DFT results

| Compound | Space group | Theory | Worst-case Pourbaix instability ΔG_pbx normalised per nickel atom (pH = 14, E = −0.2 to 0.2 V) [eV] |
|---|---|---|---|
| hexagonal Ni4Sb3Te2 | P-6m2, hexagonal | derived from a Pourbaix diagram (r2SCAN, with tabulated energies of ions and oxides) | 0.12 |